Simulation summary

| formula | symmetry | case | observed | theory | remark | static k value |
|---|---|---|---|---|---|---|
| triclinic NaO4Se | P-1 | - | - | r2SCAN | - | 5.7 |
| tetragonal Nd2O5S2Ti2 | I4/mmm | - | - | r2SCAN | - | 85.9 |
| 10H-SZn | - | under biaxial strain of -0.75% in the (11-20) plane | unstrained SZn (phase not stated): static permittivity 8.32 (298 K, component 11, clamped, at 10 kHz) | r2SCAN | - | 8.4 |
| tetragonal CrO4Sr | I41/amd | - | - | PBEsol | - | 7.5 |
| triclinic AsCaF7 | P-1 | - | - | r2SCAN | - | 5.9 |
| danburite (B2CaO8Si2) | - | - | static permittivity 6.74 (by parallel-plate capacitance, on a single crystal) | HSE06 | - | 7.1 |
| MgBeTe2 | P-4m2 | - | - | r2SCAN and r2SCAN+rVV10 | - | 8.2 |
| Mg2ZnCd2S2Te3 | Cm | - | - | r2SCAN | - | 9.4 |
| Na4GaI5 | C2/m | - | - | r2SCAN | - | 11.6 |
| rhombohedral CsPSn | R3m | - | - | PBEsol | doubtful | 12.5 |
| tetragonal Al2PSb | P-4m2 | - | - | r2SCAN and r2SCAN+rVV10 | - | 10.8 |
| monoclinic Br4Cs2Pb | C2/m | under biaxial strain of -1% in the (010) plane | - | r2SCAN | - | 12.9 |
| tetragonal Cu2O5Ru | P4mm | - | - | r2SCAN+rVV10 and HSE06 | - | 4.6 |
| orthorhombic BaNiO2 | Cmcm | - | - | r2SCAN+U | - | 32.6 |
| double perovskite Ba2O6ScTa | - | - | - | PBEsol | - | 43.2 |
| tetragonal OSbYZn | P4/nmm | - | - | r2SCAN | - | 26.7 |
| NaAg2YCl6 | R3 | - | - | PBEsol | - | 8.8 |
| rhombohedral GeO12Si3Zn4 | R3 | - | - | PBEsol | - | 21.2 |
| monoclinic Ba2O11P2TeZn2 | P21/c | - | - | r2SCAN | - | 9.5 |
| defect chalcopyrite CdGa2S4 | I-4 | - | static permittivity 9.6 (along c, 300 K) | r2SCAN | - | 8.7 |
| h-BN | P63/mmc | - | static permittivity 4.08 (hexagonal, ceramic, 298 K, at 1 MHz) | r2SCAN and r2SCAN+rVV10 | - | 5.2 |
| Sr4SbPO | I4mm | - | - | r2SCAN and r2SCAN+rVV10 | - | 20.4 |
| CdMgSSe | P3m1 | - | - | PBEsol | - | 8.4 |
| triclinic Ag2SSe3SiSr | P1 | - | - | r2SCAN and r2SCAN+rVV10 | - | 12.7 |
| monoclinic Ag2S3SeY2 | Cm | - | - | r2SCAN | - | 17.0 |
| tetragonal GdNaO4Ti | P4/nmm | - | - | r2SCAN and HSE06 | - | 31.4 |
| trigonal F6Na2Pt | P321 | - | - | r2SCAN | - | 4.6 |
| Al4SnSiTe2 | I-4 | - | - | PBEsol | doubtful | 14.7 |
| monoclinic B4Ga8O18 | Cm | - | - | r2SCAN | - | 7.8 |
| orthorhombic Cd3Mg2S5 | Imm2 | - | - | r2SCAN | - | 7.8 |
| monoclinic CdF8Hg3 | Pm | - | - | PBEsol | doubtful | 15.2 |
| wurtzite ZnO | P63mc | - | static permittivity 8.75 | HSEsol | - | 8.1 |